Experimental results

CeTaO4 (P21/c, Z = 4, diffraction) | experimental | unit cell volume 320.6 Å³, or 13.36 Å³ per atom
Gd3Ru4Ge13 (Pr3Rh4Sn13 type, Pm-3n, 40 atoms per cell) | experimental | unit cell volume 726.6 Å³, or 18.16 Å³ per atom
NbCoO4 (C2/m, 24 atoms per cell, diffraction) | experimental | unit cell volume 282.2 Å³, or 11.76 Å³ per atom
Cs2SiP2 (Ibam, Z = 4, published cell from J. Less-Common Met. 175) | experimental | unit cell volume 653.2 Å³, or 32.66 Å³ per atom
TiRe (Pm-3m, 2 atoms per cell, diffraction) | experimental | unit cell volume 30.31 Å³, or 15.16 Å³ per atom
C12H7NO3 (P-1, Z = 2, 293 K, diffraction) | experimental | unit cell volume 469.3 Å³, or 10.20 Å³ per atom
NaClO4 (HO5 type (cubic), F-43m, Z = 4, 618 K) | experimental | unit cell volume 367.1 Å³, or 15.29 Å³ per atom
Ge3As2Te6 (trigonal, R-3m, hexagonal axes, Z = 3) | experimental | unit cell volume 897.5 Å³, or 27.20 Å³ per atom
CrCl3 (CrCl3 type (D0_4), P3112, 24 atoms per cell) | experimental | unit cell volume 541.2 Å³, or 22.55 Å³ per atom
TiAl3 (D0_22, I4/mmm, 8 atoms per cell) | experimental | unit cell volume 127.1 Å³, or 15.89 Å³ per atom
NbSi2 (CrSi2 type, P6422, Z = 3) | experimental | unit cell volume 131.4 Å³, or 14.60 Å³ per atom
GaS (hP8, P63/mmc, 8 atoms per cell) | experimental | unit cell volume 172.5 Å³, or 21.57 Å³ per atom